Simulation summary

When trigonal Ga₃Pt₂ [P-3m1] (-0.75% (0001) biaxial strain) is calculated with PBEsol, the phonon-limited in-plane resistivity ρab at 300 K is 12.48 μΩ cm, the c-axis electron-phonon resistivity at 300 K is 28.01 μΩ cm, the electron-phonon coupling strength λ is 0.338 and the electronic mean free path ℓ at 300 K is 12.05 nm.

We ran PBEsol on AuCu3-type In₃Y (-4.5% (001) biaxial strain) and found that its phonon-limited in-plane resistivity ρab at 300 K is 11.47 μΩ cm, its c-axis electron-phonon resistivity at 300 K is 14.95 μΩ cm and its electronic mean free path ℓ at 300 K is 10.16 nm. As measured, unstrained In3Y (Pm-3m) has a resistivity of 8 μΩ cm (single crystal, 295 K, four-wire resistance).

We ran r2SCAN on cubic Mo [Im-3m] (uniaxial [111] strain of +1%) and found that its phonon-limited in-plane resistivity ρab at 300 K is 5.426 μΩ cm, its c-axis electron-phonon resistivity at 300 K is 5.454 μΩ cm, its electron-phonon coupling strength λ is 0.421 and its electronic mean free path ℓ at 300 K is 13.16 nm. As measured, unstrained Mo (Im-3m) has a resistivity of 5.2 μΩ cm (bulk) and a resistivity of 5.17 μΩ cm (273 K). As measured, unstrained Mo (bcc, Im-3m) has an electron–phonon coupling constant of 0.41.

When hexagonal AuGeLu [P6₃mc] is calculated with PBEsol (remark: doubtful), the phonon-limited in-plane resistivity ρab at 300 K is 56.37 μΩ cm, the c-axis electron-phonon resistivity at 300 K is 127.1 μΩ cm, the electron-phonon coupling strength λ is 0.155 and the electronic mean free path ℓ at 300 K is 18.33 nm. Experiment gives AuGeLu (P63mc) a resistivity of 90 μΩ cm (polycrystal, 300 K).